{"formula": "MgBeCd4Se2Te4", "sg": "C2", "xc": "r²SCAN", "low-frequency dielectric constant": 9.9}
{"formula": "Ca2MnNbO6", "sg": "P2_1/c", "xc": "r2SCAN+U and HSE06", "low-frequency dielectric constant": 29.4}
{"formula": "CaSnSiO5", "sg": "C2/c", "measured": "static permittivity = 11.4 (polycrystal, microwave dielectric measurement)", "xc": "PBE+D3", "low-frequency dielectric constant": 22.4}
{"formula": "CaSiF6", "sg": "Fm-3m", "xc": "r2SCAN+D4", "low-frequency dielectric constant": 4.1}
{"formula": "NbO(PO4)", "sg": "Pna21", "xc": "r²SCAN", "low-frequency dielectric constant": 28.7}
{"formula": "Te2Se", "sg": "P6_3mc", "xc": "r2SCAN and r2SCAN+rVV10", "low-frequency dielectric constant": 131.0}
{"formula": "Ba4Cu2O7", "sg": "P2_1/c", "xc": "r²SCAN", "low-frequency dielectric constant": 15.4}
{"formula": "Ga2SeTe2", "sg": "Cc", "case": "-1.5% equibiaxial strain in (010)", "xc": "PBEsol", "remark": "doubtful", "low-frequency dielectric constant": 13.9}